Calculated properties

compound	symmetry	case	measured	functional	remark	result
V3Mo	P4/mmm	-	-	GGA-PBEsol	-	intrinsic resistivity at 300 K 18 micro-ohm cm
ZnGeO₃	C2/m	-	-	r²SCAN	-	V/N 10 A^3/atom
MgRhIn	P4₂/mmc	-	-	r²SCAN	-	bulk elastic modulus 96 GPa
Cd₂VO₃(PO₄)	P2₁	-	-	r²SCAN	-	heat of formation -2.2 eV per atom
Li3CmSe3	R-3	-	-	r²SCAN	-	V_zz at the Li nucleus -0.029 ×10²¹ V/m²; lithium electric field gradient (EFG) asymmetry parameter 0.35; absolute value of eQV_zz/h at the lithium nucleus 0.028 MHz; highest ν_NQR(Li) 0.014 MHz; V_zz at the Se nucleus 3.04 ×10²¹ V/m²; selenium electric field gradient (EFG) asymmetry parameter 0.54
SrMg₃Cu₂	P6/mmm	-	-	GGA-PBEsol	-	ρλ perpendicular to the c-axis 13.80 10⁻¹⁶ Ω m²; ρλ along the c-axis 8.062 10⁻¹⁶ Ω m²; Voigt-Reuss-Hill Poisson ratio ν_VRH 0.289; longitudinal sound velocity v_l (polycrystalline) 4.488 km s⁻¹; transverse acoustic velocity v_T in polycrystalline form 2.446 km s⁻¹; Debye temperature from elastic constants 291.6 K
TiTa3B8	P6/mmm	-	-	r²SCAN	-	crystallographic density D_x 10.45 g/cm³; energy above the convex hull of competing phases 30 meV/atom; E_coh 7.32 eV per atom; density of states at the Fermi level 0.24 per eV per atom
Au	-	-3% biaxial strain in the (111) plane	unstrained Au (Fm-3m): plasma energy 9.02 eV (Drude fit to measurements, epsilon infinity taken as 1), plasma energy 9.1 eV (Drude model parameter), plasma energy 9.1 eV (Drude plasma energy)	DFT-LDA	-	DOS within ~0.2 eV of E_F 0.274 states/eV per atom; mean carrier speed at the Fermi energy 13.74 10⁵ m/s; polarization-averaged intraband plasma energy 9.150 eV; free-carrier plasma energy in the ab plane 9.251 eV; c-axis Drude plasma frequency 8.945 eV; mean ρ_0 × λ over crystal directions 8.149 10⁻¹⁶ Ω m²
Tm₃Pd₄Ge₄	Immm	-	-	r²SCAN	-	imaginary dielectric function ε_2 (interband only) at 0.5 eV 29; imaginary dielectric function ε_2 (interband only) at 0.75 eV 25; imaginary dielectric function ε_2 (interband only) at 1 eV 16; imaginary dielectric function ε_2 (interband only) at 1.25 eV 19; imaginary dielectric function ε_2 (interband only) at 1.5 eV 19; imaginary dielectric function ε_2 (interband only) at 2 eV 16
Bi₃Se₃O	P6₃/m	-	-	r²SCAN	doubtful	DOS within ~0.4 eV of E_F 0.289 states/eV per atom
B1 LaN	-	-	volume 18.50 Å³/atom (diffraction)	r²SCAN	-	V/N 19 A^3/atom
La₆RuIr₂Pd	R3	-	-	r²SCAN	-	ρ × λ (worst axis) 38.5 ×10⁻¹⁶ Ω m²
LiAc(CN2)2	P21/m	-	-	r²SCAN	-	electron m* (∥ b) 0.77 m0; effective mass of conduction electrons along a direction inclined 5° to the reciprocal lattice vector a* 1.6 m0; effective electron mass at 5° to the c direction 3.0 m0
Au (001)/Ta-terminated CuAl2-type Ta₂B (001) interface	-	-	-	r²SCAN+rVV10	-	interface separation energy 4.37 J/m^2; adhesion work (no more than twice the surface energy of the metal) 2.79 J/m^2; θ_c 0 degrees; metal–substrate distance 2.14 Å
BaLaZn4	P6/mmm	-	-	r²SCAN	-	V_zz at the Ba nucleus -6.03 ×10²¹ V/m²; barium electric field gradient (EFG) asymmetry parameter 0.00; absolute value of eQV_zz/h at the barium nucleus 34.4 MHz; highest ν_NQR(Ba) 17.2 MHz; V_zz at the La nucleus 12.5 ×10²¹ V/m²; lanthanum electric field gradient (EFG) asymmetry parameter 0.00
ordered Cd₀.₂Zn₀.₈Se₀.₄Te₀.₆	R3m	-	-	r²SCAN	-	electron effective mass m* 0.11 m0
SrHfO3	Pnma	O vacancy, site 4c at 0.48 0.25 0.57, in the growth that favours it most	-	r²SCAN with HSE06 band edges	further charges may be stable	defect formation energy at the valence band maximum (q = +2) -6.93 eV; defect formation energy at the valence band maximum (q = +1) -3.38 eV; defect formation energy at the valence band maximum (q = 0) 1.09 eV
Ni₅Te₂O₁₂	C2	-	-	r²SCAN+U	-	magnetic moment per atom 0.0 μB/atom
Sc₂SnSb	R-3m	on the lattice of Sc2SnAs	-	HSE	-	lowest optical-branch frequency at the BZ center (negative for an imaginary mode) 121.9 cm-1
RhAuIn₂	P4/mmm	-	-	HSE	-	theoretical band-gap energy 0.0 eV
ordered Hf₀.₅Zr₀.₅O₂	Pc	aluminum-for-zirconium substitution paired with an yttrium-for-hafnium substitution, an ordered alloy	-	HSE	the host may rearrange around Al_Zr–Y_Hf(+1); the host may rearrange around Al_Zr(+1); the host may rearrange around Y_Hf(+1)	association energy for Fermi level at the host's own trapped hole's level (positive if bound) 1.23 eV
ScGaS₃	Pnma	hole-type charge carriers	-	r²SCAN with spin–orbit coupling	-	Seebeck coefficient at 900 K and a carrier concentration of 1e+18 cm⁻³ 759 uV/K; Seebeck coefficient at 900 K and a carrier concentration of 1e+19 cm⁻³ 561 uV/K; Seebeck coefficient at 900 K and a carrier concentration of 1e+20 cm⁻³ 364 uV/K; Seebeck coefficient at 900 K and a carrier concentration of 1e+21 cm⁻³ 177 uV/K
Ca₃Mg₂Pt₃In	Amm2	-	-	r²SCAN	-	perceptual lightness L* 84; CIELAB red-green coordinate a* -6; b* 16; C* (CIELAB color) 17
9R-BaRuO₃	-	arsenic-for-ruthenium substitution (site 2 of 2), 1 in 6	-	HSE	-	DOS within ~0.4 eV of E_F 0.301 states/eV per atom
CuGa₅S₈	P-42m	negative charge carriers (e⁻)	-	r²SCAN with spin–orbit coupling	-	maximum power factor per unit relaxation time (PF/τ) at 300 K 4.6 ×10¹⁰ W/(m K² s); maximum power factor per unit relaxation time (PF/τ) at 600 K 16 ×10¹⁰ W/(m K² s); maximum power factor per unit relaxation time (PF/τ) at 900 K 33 ×10¹⁰ W/(m K² s)
Ti₅Te (100)	Cmmm	8.1 Å film	-	r²SCAN+SOC	-	γ_surf 1.5 J/m^2
Li6Ge2O7	P21/c	-	-	r²SCAN	-	hole effective mass at 11 degrees from the crystallographic a direction 5.0 m0; hole effective mass along the b axis 6.0 m0; m_h* (11° from c*) 32 m0
YAuSb	P3m1	-	-	r²SCAN+rVV10	-	unscreened plasma energy of the conduction electrons 4.19 eV; smallest principal value of unscreened ħω_p 4.01 eV; lowest plasmon excitation energy 6.32 eV; solar absorptance of an opaque sample 53 %; light transmittance τ_v of a 10 nm layer 28 %; hyperbolic bandwidth 0.00 eV
ordered W₀.₇₅Mo₀.₂₅SeS	P3m1	-	-	r²SCAN and r²SCAN+rVV10	signs depend on the cell's orientation	electrooptic constant r33 -0.13 pm/V; electrooptic constant r22 0.09 pm/V; electrooptic constant r51 -0.02 pm/V; electrooptic constant r13 -0.01 pm/V
UCr₂Si₂	I4/mmm	-	-	r²SCAN	-	unscreened plasma energy of the conduction electrons 2.02 eV; smallest principal value of unscreened ħω_p 1.68 eV; lowest plasmon excitation energy 16.98 eV; solar absorptance of an opaque sample 49 %; light transmittance τ_v of a 10 nm layer 22 %; hyperbolic bandwidth 0.00 eV
K₃AsS₄ (010)	Pnma	K-terminated, with S beneath, from the bulk band edges	-	r²SCAN+rVV10	-	surface electron affinity 1.7 eV
La₂PdGa₇	P-4m2	-	-	r²SCAN	-	PDOS(E_F) of lanthanum 5d orbitals per eV per atom of La 0.56; PDOS(E_F) of lanthanum 4f orbitals per eV per atom of La 0.12; PDOS(E_F) of palladium 4d orbitals per eV per atom of Pd 0.24; PDOS(E_F) of gallium 4s orbitals per eV per atom of Ga 0.050; PDOS(E_F) of gallium 4p orbitals per eV per atom of Ga 0.22